{"formula": "CeTlKBr6", "sg": "P4_2nm, tetragonal", "xc": "r2SCAN+rVV10", "calculated minimum vertical gap between the valence and conduction bands [eV]": 1.04, "calculated band gap in the presence of spin-orbit coupling [eV]": 0.95}
{"formula": "CrLaAsO", "sg": "P4/nmm, tetragonal", "xc": "PBEsol", "electron-phonon resistivity at 300 K [μΩ·cm]": 91, "lab value": "resistivity = 3800 μΩ cm (polycrystal, 300 K, four-probe)"}
{"formula": "ZnHg2S3", "sg": "Cmc2_1, orthorhombic", "xc": "HSE06", "calculated minimum vertical gap between the valence and conduction bands [eV]": 1.26, "calculated band gap in the presence of spin-orbit coupling [eV]": 1.25, "volumetric mass density [g/cm3]": 6.57, "energy above the lowest-energy combination of other phases [meV per atom]": 6}
{"formula": "CuAgY2O4", "sg": "P-6m2, hexagonal", "case": "(10-10) facet, outermost layer CuO2, subsurface 2 Y, from the bulk band edges", "xc": "r²SCAN", "surface ionization energy [eV]": 5.0}
{"formula": "ordered Mg0.25Cd0.5Zn0.25O", "sg": "Imma, orthorhombic", "case": "at 300 K", "xc": "r²SCAN", "size of cubic forces relative to harmonic forces in per cent for classical thermal motion": 18, "percent of heat-carrying phonon scattering due to four-phonon processes": 11, "percentage of κ_lat carried by phonon coherences": 13}
{"formula": "Cu3Au-type Pt3Cr", "xc": "r²SCAN", "log-log slope of magnetic moment versus volume": 0.71, "K [GPa]": 236}
{"formula": "InIr2Mg", "sg": "Fm-3m, cubic", "case": "(110) facet, 8.9 Å film", "xc": "HISS", "calculated energy band gap [eV]": 0.0}
{"formula": "InCuMg2Se4", "sg": "I-4, tetragonal", "case": "at 6 GPa", "xc": "PBEsol", "directionally averaged hole effective mass (harmonic mean) [m_0]": 0.408}
{"formula": "Ba23PbSb8(BO3)8", "sg": "P3m1", "xc": "r²SCAN", "volume [Å³/atom]": 25}
{"formula": "La2Pd3Al2", "sg": "Cmcm", "xc": "r²SCAN", "aluminum 3p occupation number per atom": 2.1, "occupied Al 3p band centre relative to E_F [eV]": -2.73}
{"formula": "Bi2AsS", "sg": "R-3m", "xc": "optB88-vdW", "lowest optical phonon frequency at Γ (imaginary shown as negative) [cm^-1]": 32.71}
{"formula": "GaZr10Sb6", "sg": "P-31m, trigonal", "xc": "r²SCAN", "antimony 5s occupation number per atom": 1.5, "occupied Sb 5s band centre relative to E_F [eV]": -10.44, "antimony 5p occupation number per atom": 3.5, "occupied Sb 5p band centre relative to E_F [eV]": -3.84}
{"formula": "H4N2SO2", "sg": "Fdd2, orthorhombic", "xc": "HSE06", "calculated minimum vertical gap between the valence and conduction bands [eV]": 7.28, "calculated band gap in the presence of spin-orbit coupling [eV]": 7.28}
{"formula": "EuNi12B6", "sg": "R-3m", "case": "151Eu Mössbauer spectrum", "xc": "r²SCAN", "europium isomer shift referenced to EuF3 [mm/s]": -7.3, "nuclear quadrupole coupling constant of europium [mm/s]": -3.52, "zz component of the Eu electric-field-gradient tensor in its principal axis system [×10²¹ V/m²]": -2.80, "electric field gradient asymmetry η at the europium nucleus": 0.00}
{"formula": "CaAg4P2", "sg": "R-3m", "xc": "r²SCAN", "colour parameter L*": 75, "a*": -2, "CIELAB b* (+ yellow, − blue)": 5, "C* value in CIELAB color space": 5}
{"formula": "Rb2SrTlSb2", "sg": "Pmc21", "xc": "r2SCAN+rVV10", "mean Bader atomic volume of rubidium [Å3]": 30.3, "mean Bader atomic volume of strontium [Å3]": 22.5, "mean Bader atomic volume of thallium [Å3]": 32.8, "mean Bader atomic volume of antimony [Å3]": 52.3}
{"formula": "C16H12MnN2O4", "sg": "P-1, triclinic", "case": "(112) facet, outermost layer H (out of CH), subsurface O (out of OH2), N, half a layer of C, H, 2 H (out of OH2), C (out of CH) and C, from the bulk band edges", "xc": "r2SCAN+rVV10", "CBM depth below vacuum [eV]": 3.8}
{"formula": "ordered Sn0.25Ge0.25Si0.5", "sg": "I-42d, tetragonal", "xc": "r²SCAN", "E_hull [meV per atom]": 99, "cohesive energy (E_coh) [eV per atom]": 4.02, "volumetric mass density [g/cm3]": 4.26, "formation energy with SOC [eV per atom]": 0.099}
{"formula": "SrCa2Te3O9", "sg": "P2_1, monoclinic", "xc": "r²SCAN", "elastic constant C11 [GPa]": 28.9, "elastic constant C12 [GPa]": 16.4, "elastic constant C13 [GPa]": 16.1, "elastic constant C22 [GPa]": 95.6, "elastic constant C23 [GPa]": 18.9, "elastic constant C33 [GPa]": 70.2}
{"formula": "Mg2Eu", "sg": "P6_3/mmc, hexagonal", "xc": "r²SCAN", "volume [Å³/atom]": 29, "lab value": "volume = 30.40 Å³/atom (diffraction)"}
{"formula": "AuPtRuV", "sg": "Pmmm, orthorhombic", "case": "+1.5% biaxial strain in the (100) plane", "xc": "r²SCAN", "remark": "doubtful", "net magnetization [μB/atom]": 0.1}
{"formula": "In5S5Br", "sg": "Pmn21", "case": "at 300 K", "xc": "r²SCAN", "size of cubic forces relative to harmonic forces in per cent for classical thermal motion": 20, "percent of heat-carrying phonon scattering due to four-phonon processes": 22, "percentage of κ_lat carried by phonon coherences": 33}
{"formula": "ordered Mg0.4Zn0.6S0.8Te0.2", "sg": "R3m, rhombohedral", "case": "-0.75% biaxial strain in the (0001) plane", "xc": "HSE06", "remark": "without LO-TO splitting", "ω_max(Γ) [cm^-1]": 403}
{"formula": "Pa3CeCs3Se8", "sg": "R-3m, rhombohedral", "xc": "r2SCAN+rVV10", "Fermi-level DOS including spin-orbit effects [per eV per atom]": 0.69}
{"formula": "3C-carborundum", "sg": "F-43m, cubic", "case": "neutral vacant carbon site (VC), C-rich", "xc": "r²SCAN", "formation energy E_f [eV]": 4.9}
{"formula": "MgMn3CrO8", "sg": "Cm", "xc": "r2SCAN+U", "elastic constant C46 [GPa]": 15.7}
{"formula": "Sr2Ca2BiSbO", "sg": "I4mm", "case": "at 600 K", "xc": "r2SCAN+rVV10", "lattice thermal conductivity κ_L [W/m-K]": 1.6, "isotopically pure lattice thermal conductivity [W/m-K]": 1.6, "phonon thermal conductivity κ_ph in grains of size 100 nm [W/m-K]": 1.2, "thermal diffusivity α (lattice only) [mm²/s]": 1.1, "C_V per unit volume [MJ/(m³ K)]": 1.47, "heat-capacity-weighted anharmonic linewidth-to-frequency ratio in percent": 6.7}
{"formula": "BaH2SiP4O14", "sg": "P-1, triclinic", "case": "at 600 K", "xc": "r²SCAN", "median mean free path of heat-carrying phonons [nm]": 1.9, "median group speed of heat-conducting phonon modes [km s⁻¹]": 2.4}
{"formula": "KAl3O5", "sg": "P212121", "xc": "HSE06", "calculated energy band gap [eV]": 5.8}
{"formula": "LaRh6SiSb3", "sg": "P-6m2", "xc": "r²SCAN", "DOS at the Fermi level [per eV per atom]": 0.57}
{"formula": "Tl2GeTe3O12", "sg": "R-3m, rhombohedral", "xc": "HSE06", "calculated energy band gap [eV]": 2.7}
{"formula": "Sr3Ga2P4", "sg": "C2/c", "case": "(101) surface, ending in Ga over P, from the bulk band edges", "xc": "HSE06", "CBM depth below vacuum [eV]": 2.1}